* C8H21O4PS [No. 2]: hybrid DFT (HSE06) calculated minimum direct band gap 7.18 eV, bandgap calculated with spin–orbit coupling (SOC) 7.13 eV
* Tl3IF2 [No. 11]: hybrid DFT (HSE06) calculated minimum direct band gap 3.41 eV, bandgap calculated with spin–orbit coupling (SOC) 2.79 eV, calculated SOC-corrected minimum direct gap 2.91 eV
* AlTi2VO6 [No. 1]: hybrid DFT (HSE06) calculated minimum direct band gap 1.64 eV
* spinel MnFe2O4: GW (G0W0@r2SCAN) calculated minimum direct band gap 1.29 eV, bandgap calculated with spin–orbit coupling (SOC) 1.30 eV, abs(E_VBM↑ − E_VBM↓) 0.57 eV, abs(E_CBM↑ − E_CBM↓) 2.09 eV, QP weight at the VBM 0.67, renormalisation factor Z at the conduction-band minimum 0.63 [measured: MnFe2O4 (Fd-3m): optical gap = 1.5 eV (nanostructure, 6 nm, diffuse reflectance)]
* BaSr5O6 [No. 12]: hybrid DFT (HSE06) calculated minimum direct band gap 4.44 eV, bandgap calculated with spin–orbit coupling (SOC) 4.42 eV
* C8H16 [No. 14]: hybrid DFT (HSE06) calculated minimum direct band gap 7.90 eV, bandgap calculated with spin–orbit coupling (SOC) 7.84 eV
* C9H6BrNO [P21/c]: hybrid DFT (HSE06) calculated minimum direct band gap 3.95 eV, bandgap calculated with spin–orbit coupling (SOC) 3.95 eV
* β-Cu2V2O7 [No. 15]: hybrid DFT (HSE06) calculated minimum direct band gap 3.70 eV